Simulation summary

Compound & Symmetry & Case & Method & Remark & Result & lab value \\
\hline
MgInGaF6 (magnesium indium gallium fluoride) & No. 149 & at 300 K & DFT-r2SCAN & - & ω at 50% κph accumulation (100 nm grains) 109 cm⁻¹; ω at 90% κph accumulation (100 nm grains) 293 cm⁻¹ & - \\
Li4PbCu3F12 & Im-3 & - & r2SCAN+U & - & site-projected magnetic moment of Cu 0.79 Bohr magnetons; site-projected magnetic moment of F 0.05 Bohr magnetons & - \\
DyRu3B2 (dysprosium ruthenium boride) & No. 191 & - & DFT-r2SCAN & - & electronic DOS at the Fermi energy 0.59 per eV per atom & - \\
Cd3O2S & No. 9 & - & DFT-r2SCAN & - & occupation n_4d per Cd atom 9.9; cadmium 4d band centre (filled states only, valence band top at zero) -7.00 eV; occupation n_2p per O atom 5.3; oxygen 2p band centre (filled states only, valence band top at zero) -2.14 eV; occupation n_3p per S atom 5.2; sulfur 3p band centre (filled states only, valence band top at zero) -1.74 eV & - \\
LuCuSn intermetallic & No. 194 & - & DFT-r2SCAN & - & lowest optical phonon frequency at Γ (imaginary shown as negative) -115.3 cm⁻¹ & - \\
TiCoNiIn intermetallic & No. 216 & - & DFT-r2SCAN & - & logarithmic derivative of the magnetic moment with respect to volume 0.71; bulk modulus of elasticity 156 GPa & - \\
Pr2MoB2O9 & No. 2 & molybdenum interstitial (Mo_i) & r2SCAN with HSE06 band edges & further charges may be stable; 4f levels left out & trap level Et − Ev (-2/-1) 4.51 eV; trap depth Ec − Et (-2/-1) 0.22 eV & - \\
LiTl3In2I6 & C2/m & - & r2SCAN+rVV10 & - & Li-site Vzz 0.043 ×10²¹ V/m²; Li quadrupolar asymmetry parameter ηQ 0.06; magnitude of the Li quadrupole coupling constant 0.042 MHz; highest NQR transition frequency for Li 0.021 MHz; In-site Vzz 0.96 ×10²¹ V/m²; In quadrupolar asymmetry parameter ηQ 0.72 & - \\
Ag2GeSiS4 & No. 31 & - & DFT-r2SCAN & - & convex hull distance ΔE_hull 40 meV atom⁻¹; cohesive energy 3.66 eV/atom; crystal density 4.24 g/cm³ & - \\
LuPb2 intermetallic & No. 139 & - & DFT-r2SCAN & elastically unstable & second-order elastic constant C11 39.0 GPa; second-order elastic constant C12 76.4 GPa; second-order elastic constant C13 48.0 GPa; second-order elastic constant C33 60.1 GPa; second-order elastic constant C44 26.5 GPa; second-order elastic constant C66 9.1 GPa & - \\
Ga2PAs & Pmc21 & - & DFT-PBEsol & - & me* 0.15 m₀ & - \\
KIBr2 & P63/mmc & - & SCAN & - & hole effective mass (harmonic mean over directions) 1.935 m₀ & - \\
non-crystalline Hf0.4Ta0.35Si0.25O2.175 & - & - & r2SCAN+rVV10 & a learned potential made the glass & Cahill-Watson-Pohl minimum thermal conductivity at T = 300 K 0.84 W m-1 K-1; high-temperature limit of the Cahill-Pohl minimum thermal conductivity 0.92 W m-1 K-1; longitudinal wave velocity 4.41 km/s; shear wave velocity 2.39 km/s & - \\
TeO3 & No. 62 & - & DFT-r2SCAN & - & F_vib including zero-point energy at 50 K 77 meV atom⁻¹; F_vib including zero-point energy at 100 K 76 meV atom⁻¹; F_vib including zero-point energy at 200 K 70 meV atom⁻¹; F_vib including zero-point energy at 298 K 57 meV atom⁻¹; F_vib including zero-point energy at 600 K -17 meV atom⁻¹; F_vib including zero-point energy at 1000 K -170 meV atom⁻¹ & - \\
rhombohedral Bi2Se3 & No. 166 & +0.5% uniaxial strain along [11-20] & r2SCAN+D3(BJ) & - & calculated Eg 0.61 eV & Bi2Se3 (layered, ambient-pressure phase, R-3m): band gap = 0.16 eV (optical) \\
Hg4TeSeS2 & No. 121 & - & r2SCAN+rVV10 & - & volume-normalised absorption cross-section of a small spherical particle in water over 400–700 nm 11 μm²/μm³; volume-normalised absorption cross-section of a small spherical particle in water over 700–1350 nm 3.1 μm²/μm³ & - \\